Simulation summary

Formula & Space group & System & Method & Remark & Result & observed \\
\hline
AgF$_{7}$Ir & Pnma & - & HSE06 & - & calculated VBM–CBM gap 1.56 eV & - \\
Br$_{3}$NbSe & P2/c & CB electrons & r2SCAN+SOC & The undoped crystal's own electrons and holes change the coefficient by 10 μV/K or more up to 10¹⁹ per cm³ at 900 K, and the second set's often at heavier doping and lower temperature too. Those values hang on the gap, and on giving electrons and holes the same relaxation time. r2SCAN usually makes a gap too narrow. HSE06 gives these bands a gap of 1.68 eV & S (600 K, doping 1e+18 cm⁻³) -687 μV K⁻¹; S (600 K, doping 1e+19 cm⁻³) -490 μV K⁻¹; S (600 K, doping 1e+20 cm⁻³) -294 μV K⁻¹; S (600 K, doping 1e+21 cm⁻³) -108 μV K⁻¹ & - \\
B$_{2}$BaCaPt$_{8}$ & P6/mmm & - & r2SCAN & - & calculated VBM–CBM gap 0.00 eV & - \\
Ca$_{3}$In$_{2}$O$_{6}$ & Pbam & - & r2SCAN & - & V/N 13.2 Å³ per atom & - \\
Ag$_{2}$PdPt$_{3}$ & P-3m1 & - & r2SCAN & - & E$_{f}$ -0.06 eV atom⁻¹ & - \\
Y3ScO6 & R-3 & interstitial Sc & r2SCAN with HSE06 band edges & - & zero-phonon energy for hole capture at a centre of charge +2 3.79 eV; Franck-Condon shift d$_{FC}$ for capture of a hole by a center of charge +2 0.98 eV; mean phonon energy of the q → q + 1 hole-capture transition with q = +2 66 meV; lower-bound estimate of the Huang–Rhys parameter S for hole trapping in charge state +2 14.9; classical activation barrier to radiationless hole capture at a centre of charge +2 2.02 eV; peak emission energy E$_{em}$ for hole capture at charge +2 (if radiative) 2.81 eV & - \\
BaHITe & P6$_{3}$mc & - & r2SCAN & - & calculated direct band gap 2.866 eV & - \\
C$_{2}$H$_{5}$Cl$_{3}$O & Pca2$_{1}$ & - & HSE06 & - & calculated direct gap E$_{g}$^dir 6.26 eV; calculated band gap including spin-orbit coupling 6.22 eV & - \\
fluorite-type lutetium dihydride & Fm-3m & - & revPBE & - & length of lattice vector a 5.053 Å & a = 5.033 Å (cubic fluorite-type, powder) \\
HTlV & Pmm2 & - & r2SCAN & - & magnetic moment per atom 0.01 μB/atom & - \\
Mg2TiO4 & P4122 & Mg vacancy, site 4a at 0 0.25 0 & r2SCAN with HSE06 band edges & - & emission linewidth at room temperature for electron capture by the -1 charge state 0.78 eV & - \\
CuMg$_{4}$Pt$_{5}$ & P4/mmm & - & r2SCAN & - & density of states within about 0.2 eV of the Fermi energy 0.246 states/eV per atom & - \\